* TlSbSe2 in R3m: HSE06 theoretical band gap E$_g$ 0.50 eV [lab value: TlSbSe2 (monoclinic, P21): band gap 0.82 eV (single crystal)]
* K2SnGeSb2 in R3m: HSE06 theoretical band gap E$_g$ 0.62 eV
* scheelite KO$_4$Re: HSE06 theoretical band gap E$_g$ 5.88 eV
* zinc-blende BeS: r2SCAN V/N 14.5 Å³/atom
* orthorhombic B$_2$CoGa$_2$Mo$_2$ in Cmmm, #65: a learned potential, quasi-harmonic to first order, on a structure that the potential relaxed and DFT didn't MLIP-predicted CLTE at room temperature, averaged over the three axes 10.0 ppm/°C, mean linear thermal expansion coefficient from 300 to 1000 K predicted by a machine-learning potential 11.0 ppm/°C, MLIP-predicted mode-averaged Gruneisen parameter at room temperature 2.08, (∂P/∂T)_V at room temperature from a machine-learned interatomic potential 6.20 MPa/K, lattice thermal expansion coefficient (1/a)(da/dT) at room temperature with an ML potential 9.1 ppm/°C, linear thermal expansion coefficient along the b axis at room temperature from a machine-learned potential 10.3 ppm/°C
* hexagonal AuNdSb in P6$_3$/mmc, #194: r2SCAN V/N 25.9 Å³/atom [lab value: volume 24.94 Å³/atom (295 K, diffraction)]
* bcc Li, -1.6% (001) biaxial strain: LDA basal-plane ρλ 8.968 10⁻¹⁶ Ω m², ρ$_{0λ}$ along c 9.055 10⁻¹⁶ Ω m², ΔE vs. the undeformed cell -0.248 meV atom⁻¹, mean biaxial stress (tension positive) 0.081 GPa
* C14 Mn$_2$Zr: PBE ρ 7.75 g/cc, energy above the lowest-energy combination of other phases -74 meV atom⁻¹, cohesive energy per atom 4.85 eV atom⁻¹, density of states at the Fermi level 1.17 per eV per atom
* beta1-Ni$_3$Si, at 1.5 gigapascals: r2SCAN (remark: doubtful) EPC constant λ 0.123, electronic mean free path at room temperature 9.398 nm
* orthorhombic B$_3$BeIrW in Pmn2$_1$, #31, non-spin-polarized: r2SCAN ρ 12.01 g/cc, cohesive energy per atom 6.51 eV atom⁻¹, density of states at the Fermi level 0.18 per eV per atom
* tetragonal Br$_7$Cs$_3$Sn$_2$ in I4/mmm, #139: r2SCAN+rVV10 net magnetization 0.00 μB per atom
* vacancy-ordered double perovskite Tl2ZrCl6 in Fm-3m: HSE06 theoretical E$_g$^dir 4.69 eV, theoretical energy gap including spin-orbit interaction 4.50 eV
* cubic BaCd$_2$Eu in Fm$\bar{3}$m, #225: r2SCAN formation energy per atom -0.33 eV atom⁻¹
* orthorhombic Au$_3$Lu in Pmmn, #59: r2SCAN V/N 19.0 Å³/atom
* CoZnSn2 in P-3m1: r2SCAN formation energy per atom 0.05 eV atom⁻¹
* ScAu4 in I4/m: PBE V/N 18.1 Å³/atom
* orthorhombic BaF$_2$ in Pnma, #62: PBE ρ 5.22 g/cc, energy above the lowest-energy combination of other phases 41 meV atom⁻¹, cohesive energy per atom 5.25 eV atom⁻¹ [lab value: density 5.409 g/cm³ (orthorhombic); BaF2 (Fm-3m): cohesive energy 5.297 eV per atom]
* trigonal Li$_3$NaO$_8$S$_2$ in P$\bar{3}$, #147: r2SCAN static ε$_r$ 12.0
* EuPtSi in P-6m2: PBE highest magnetic moment on any atom 6.65 μB, saturation magnetisation μ_0M_s 0.00 T, unsigned degree of spin polarisation at E$_F$ 0.0 %, magnetic energy difference ΔE = E$_{other}$ − E$_{FM}$ (lowest-energy other order) -7 meV per magnetic atom
* HgPdS2 in C2/m: r2SCAN+rVV10 wavenumber of the lowest optical phonon at the Γ point 61 cm^-1, highest zone-centre vibrational wavenumber excluding the longitudinal-optical (LO) shift 340 cm^-1
* triclinic Bi$_3$O$_7$Sb in P$\bar{1}$, #2: r2SCAN ρ 8.65 g/cc, energy above the lowest-energy combination of other phases -13 meV atom⁻¹, cohesive energy per atom 4.09 eV atom⁻¹
* triclinic BFeH$_3$O$_4$ in P$\bar{1}$, #2: r2SCAN+U+rVV10 ρ 2.80 g/cc, energy above the lowest-energy combination of other phases 1 meV atom⁻¹
* monoclinic AsKO$_4$Zn in Cc, #9: DD-r2SCANH with spin-orbit coupling minimum direct energy gap less the fundamental gap with the dielectric-dependent hybrid DD-r²SCANH 0.07 eV
* cubic CdCu$_2$Zr in Fm$\bar{3}$m, #225: PBE ρ 8.35 g/cc, energy above the lowest-energy combination of other phases -13 meV atom⁻¹, cohesive energy per atom 3.67 eV atom⁻¹, density of states at the Fermi level 0.37 per eV per atom